DFT results

Calculations on SrPb$_2$Br$_6$·5H$_2$O (C2/c) with r2SCAN meta-GGA yield an E$_g$ (r2SCAN, no SOC) of 4.03 eV.

Calculations on K$_2$ZnS$_2$O$_8$ (P2$_1$/c) with r2SCAN meta-GGA yield an E$_g$ (r2SCAN, no SOC) of 5.43 eV.

With r2SCAN meta-GGA, we obtain for K2RuONCl5 (Pnma) an E$_g$ (r2SCAN, no SOC) of 2.16 eV.

Calculations on Zn$_2$BaSi$_2$O$_7$ (Cmcm) with r2SCAN meta-GGA yield an E$_g$ (r2SCAN, no SOC) of 4.02 eV.

Calculations on AlAg$_2$CsF$_6$ (R$\bar{3}$) with r2SCAN meta-GGA yield an E$_g$ (r2SCAN, no SOC) of 3.14 eV.

Calculations on Ga$_2$GeTe$_4$ (I$\bar{4}$) with r2SCAN meta-GGA yield an E$_g$ (r2SCAN, no SOC) of 0.30 eV.

Calculations on KBaSbS4 (P21/m) with r2SCAN meta-GGA yield an E$_g$ (r2SCAN, no SOC) of 2.28 eV.

With r2SCAN meta-GGA, we obtain for C$_{13}$H$_9$NO$_5$ (P$\bar{1}$) an E$_g$ (r2SCAN, no SOC) of 2.76 eV.

Calculations on Sn$_2$Na$_3$ClF$_6$ (R$\bar{3}$c) with r2SCAN meta-GGA yield an E$_g$ (r2SCAN, no SOC) of 3.66 eV. Experimentally, it has a band gap of 3.88 eV (UV-vis-NIR diffuse reflectance).

With r2SCAN meta-GGA, we obtain for BaCu4SeS2 (P4/mmm) an E$_g$ (r2SCAN, no SOC) of 0.18 eV.

Calculations on PaCsH$_2$Br$_8$ (P$\bar{1}$) with r2SCAN meta-GGA yield an E$_g$ (r2SCAN, no SOC) of 2.26 eV.

Calculations on Rb2HCl (R-3m) with r2SCAN meta-GGA yield an E$_g$ (r2SCAN, no SOC) of 3.92 eV.